DFT results

Within HSE06+D3, NaInO2 (R-3m, #166) is found to have a calculated minimum direct energy gap of 3.90 eV, a calculated band gap with SOC of 3.80 eV, a density of 5.92 g/cm3 and an E_hull (compound itself excluded from the hull) of -184 meV/atom. Experiment gives it a band gap of 3.9 eV (powder) and a band gap of 3.9 eV (rhombohedral delafossite, powder, diffuse reflectance spectroscopy).
Within r2SCAN, Ni14GaSb (P4/mmm) is found to have a formation energy from the elements of -0.1 eV per atom.
Mg3Pd2In2 (R-3m, #166) was studied in r2SCAN, where its bare conduction-electron plasma energy Ep equals 6.30 eV, its minimum Drude plasma frequency over polarization directions equals 3.51 eV, its energy of the lowest-lying plasmon equals 12.47 eV, its negative of the ratio of the real to the imaginary part of the permittivity at 633 nm equals 0.20, its solar absorptance of an opaque sample equals 32 % and its daylight transmittance of a 10 nm film equals 23 %.
Within r2SCAN, Fe8Zn (I4/mmm, #139) is found to have a cell volume per atom of 12 Å^3/atom.
MnCo (Pmma, #51) (at 4 gigapascals) was studied in HSE12, where its lowest zone-center optical phonon frequency (negative if imaginary) equals 165.0 cm-1.
Y2PdZn (P4/mmm, #123) was studied in r2SCAN, where its CIE 1976 lightness equals 71, its redness (a*) equals 2, its CIELAB yellow-blue coordinate b* equals 8 and its metric chroma C*ab equals 8.
CoIrAl2 (I4/mmm) was studied in PBEsol+DMFT, where its maximum dynamically screened moment of a d shell in the paramagnetic state equals 0.236 μB, its max. instantaneous d moment equals 1.357 μB and its mass enhancement m*/m equals 1.420.
Within HSE06, Mn2TiS4 (Imma, #74) is found to have a calculated band gap of 0.0 eV.
Y2Te4SO14 (P-1, #2) was studied in r2SCAN, where its single-crystal elastic constant C45 equals -1.1 GPa, its single-crystal elastic constant C46 equals 1.9 GPa and its single-crystal elastic constant C56 equals -0.3 GPa.
BiCrBO5 (C2/c, #15) was studied in r²SCAN+U, where its EFG tensor eigenvalue Vzz for Bi equals 40.1 ×10²¹ V/m², its Bi quadrupolar asymmetry parameter ηQ equals 0.57, its magnitude of e²qQ/h at the Bi site equals 409 MHz, its frequency of the uppermost Bi NQR line equals 66.3 MHz, its EFG tensor eigenvalue Vzz for Cr equals -8.98 ×10²¹ V/m² and its Cr quadrupolar asymmetry parameter ηQ equals 0.52.
Within r2SCAN, TiFe2Pt9 (P4/mmm, #123) is found to have a D(EF) of 0.60 per eV per atom.
Within r²SCAN+rVV10 with HSE06 band edges, copper cadmium germanium selenide (001) (I-42m) covered by lanthanum yttrium oxide (100) (Pnma) is found to have a valence band lineup (LaYO3 measured from Cu2CdGeSe4) of -2.29 eV and a conduction band lineup (LaYO3 measured from Cu2CdGeSe4) of 3.24 eV.